First-principles data

## rhombohedral Sb₂S₂Se [R-3m, #166], biaxial ε∥ = -2.25%, (0001) plane
LDA (VWN) results
calculated band gap: 0.59 eV
experimental value: Sb2S2Se (alloy, Pnma): band gap 1.42 eV (film, optical transmission)

## Rb2Te3 [Immm]
r2SCAN+rVV10 results
energy above hull: 0.0 meV/atom
cohesive energy: 2.71 eV/atom
density: 4.71 g/cm³
formation energy with spin-orbit coupling: -0.865 eV/atom

## tetragonal ScNb₂Mn₃ [P4/mmm, #123], at p = 2 GPa
r2SCAN+SOC results
remark: doubtful: the cells may be in different spin or electronic states, so their differences needn't come from the stated change
net moment: 0.33 μB/atom

## BaAgTeF [P4/nmm], Dy on Ag's site, in the growth that favours it most
r2SCAN+rVV10 with HSE06 band edges results
formation energy with Fermi level at valence band top (charge +2): 1.32 eV
formation energy with Fermi level at valence band top (charge +1): 2.94 eV
formation energy with Fermi level at valence band top (charge 0): 4.65 eV
formation energy with Fermi level at valence band top (charge -1): 6.83 eV
formation energy with Fermi level at valence band top (charge -2): 9.31 eV
formation energy with Fermi level at valence band top (charge -3): 12.03 eV

## triclinic Cu₃(SeO₃)₂Cl₂ [P-1, #2]
r2SCAN+U results
electrons per atom (filled shells, O 2p): 5.0
band centre from the valence band top (filled shells, O 2p): -3.45 eV

## tetragonal La₂Au₄ZnAl₃ [P-4m2, #115]
DFT (r2SCAN) results
permittivity at 633 nm (ε1): -4.4
permittivity at 633 nm (ε2): 13

## triclinic Gd₅Y₁₁O₂₄ [P1, #1], (01-1) facet, outermost layer GdO₃, subsurface 2 Y and, on the other side, outermost layer YO₂, subsurface O
DFT (r2SCAN) results
mean surface energy: 1.31 J/m²
filled surface states above valence top: 0.27 eV
empty surface states below conduction bottom: 0.67 eV
mean tensile surface stress averaged over directions: 0.3 N/m

## rhombohedral RbZn₂(BO₃)Br₂ [R32, #155]
DFT (r2SCAN) results
highest polar longitudinal frequency: 1310 cm-1

## HfAgZn14 [Amm2]
DFT (r2SCAN) results
electrons per atom (filled shells, Hf 5d): 4.3
band centre from the Fermi level (filled shells, Hf 5d): -1.99 eV
electrons per atom (filled shells, Ag 4d): 9.8
band centre from the Fermi level (filled shells, Ag 4d): -5.46 eV
electrons per atom (filled shells, Zn 3d): 10
band centre from the Fermi level (filled shells, Zn 3d): -7.77 eV

## monoclinic Zr₄FeNiAs₂ [Pm, #6]
DFT (r2SCAN) results
net moment: 0.00 μB/atom

## tetragonal Pd₆SnTe₂ [I4mm, #107]
DFT (r2SCAN) results
reflectance (450 nm): 58 %
reflectance (550 nm): 61 %
reflectance (633 nm): 65 %
reflectance (650 nm): 65 %

## monoclinic In₃AlN₄ [Cm, #8]
HSE06 with spin–orbit coupling results
undoped conductivity over relaxation time (900 K): 0.0010 ×10¹⁸ per Ω m s

## Li3MgHg2 [P-3m1]
DFT (r2SCAN) results
interband ε2 (0.5 eV): 51
interband ε2 (0.75 eV): 39
interband ε2 (1 eV): 39
interband ε2 (1.25 eV): 33
interband ε2 (1.5 eV): 23
interband ε2 (2 eV): 14

## triclinic C₁₄H₁₆CuN₂O₆ [P-1, #2]
r2SCAN+rVV10 results
magnetisation: 0.032 T

## trigonal BaGaBi [P3m1, #156]
SevenNet-0+D3(BJ) (machine-learned potential) results
remark: doubtful: it relaxed to a cell whose proportions differ from the given one's by over 8%
bulk modulus: 32 GPa

## tetragonal RuAuAl₂ [P4/mmm, #123]
DFT (r2SCAN) results
resistivity times mean free path along worst axis: 26.3 ×10⁻¹⁶ Ω m²

## tetragonal TaAs (tantalum monoarsenide) [I4₁md, #109]
r2SCAN with spin-orbit coupling results
distance between the Fermi level and the nearest Weyl or Dirac point by r2SCAN: 0.00 eV
separation of the Weyl points nearest the Fermi level by r2SCAN: 0.059 Å⁻¹

## monoclinic Cs₂Pr₂PaS₆ [C2/m, #12]
r2SCAN+rVV10 shifted to the HSE06 gap results
remark: 4f levels left out
calculated onset above band gap: 0.07 eV
onset of direct absorption at 10 per μm: 2.10 eV
direct absorption at 589 nm: 11 per μm
efficiency of an ideal solar cell 0.5 μm thick by direct absorption: 21.7 %

## trigonal La₆Co₂Ni [P-31m, #162]
r2SCAN+rVV10 results
volume: 30.7 Å³/atom

## L12 Cu₃Zn
r2SCAN, from the Fermi surface results
mean plasma frequency: 9.14 eV

## trigonal SrMg₂Bi₂(0001) grown on cubic gallium arsenide (111)B
r2SCAN+rVV10 results
work of separation: 1.26 J/m²
shortest distance across: 2.59 Å
interface dipole: -1.69 eV

## TaNb2Ru3 [Pmma]
DFT (r2SCAN) results
electrons per atom (filled shells, Ta 5d): 3.7
band centre from the Fermi level (filled shells, Ta 5d): -3.55 eV
electrons per atom (filled shells, Nb 4d): 4.1
band centre from the Fermi level (filled shells, Nb 4d): -2.79 eV
electrons per atom (filled shells, Ru 4d): 7.3
band centre from the Fermi level (filled shells, Ru 4d): -3.05 eV

## CrNi6Al [P4/mmm]
DFT (r2SCAN) results
states at the Fermi level per eV per atom of its element (Cr 3d): 1.15
states at the Fermi level per eV per atom of its element (Ni 3d): 0.91
states at the Fermi level per eV per atom of its element (Al 3p): 0.15

## Sr2Zr3O8 [C2/m], at 300 K
DFT (r2SCAN) results
lattice thermal conductivity within one 100 nm grain (a): 3.1 W/(m K)
lattice thermal conductivity within one 100 nm grain (b): 4.2 W/(m K)
lattice thermal conductivity within one 100 nm grain (c): 4.7 W/(m K)